TiNiGe (Pnma) by r2SCAN → theoretical band gap 0.00 eV
Ni13Ga9 (C2/m) by r2SCAN → theoretical band gap 0.00 eV
ZrAgGa (P-6m2), on the lattice of ZrAgAl by LDA (VWN) → theoretical band gap 0.00 eV
Mg6Ag5Bi (Immm) by r2SCAN → theoretical band gap 0.00 eV
Nb3ZnIn2 (P4/mmm) by PBEsol+DMFT → theoretical band gap 0.00 eV
wurtzite boron monophosphide (P63mc) by HSE06 → theoretical band gap 1.70 eV [experiment: BP (F-43m): band gap = 2.0 eV (300 K)]
K2NiH4 (I4/mmm), +1.5% shear strain between [001] and [100] by DD-PBE0 → theoretical band gap 4.72 eV
Co2PdGe2 (P4/mbm) by HSE06 → theoretical band gap 0.00 eV
TlScVCl6 (P-31c) by r²SCAN+U+rVV10 → theoretical band gap 2.18 eV
CuMgNi2O4 (I4/mcm) by HSE06 → theoretical band gap 2.48 eV
Ca(NH3BH3)2(BH4)2 (Aea2) by r²SCAN+rVV10 → theoretical band gap 6.10 eV
Zr2MoN3(1 0 0) (C2/m), film thickness 5.7 Å by r2SCAN → theoretical band gap 0.00 eV
BiInTeO6 (P-31c) by HSE06 → theoretical band gap 3.34 eV
K2Na2ZrS3Se (Cm) by HSE06 (remark: doubtful: the cells may differ in a second way, such as a distortion that only some of them made, so their differences needn't come from the stated change) → theoretical band gap 3.90 eV
Cu2HgTiSe4 (P-42m) by HSE06 → theoretical band gap 1.83 eV
3C-SiC (F-43m) by SCAN+rVV10 → theoretical band gap 1.68 eV [experiment: band gap = 2.2 eV (3C, bulk)]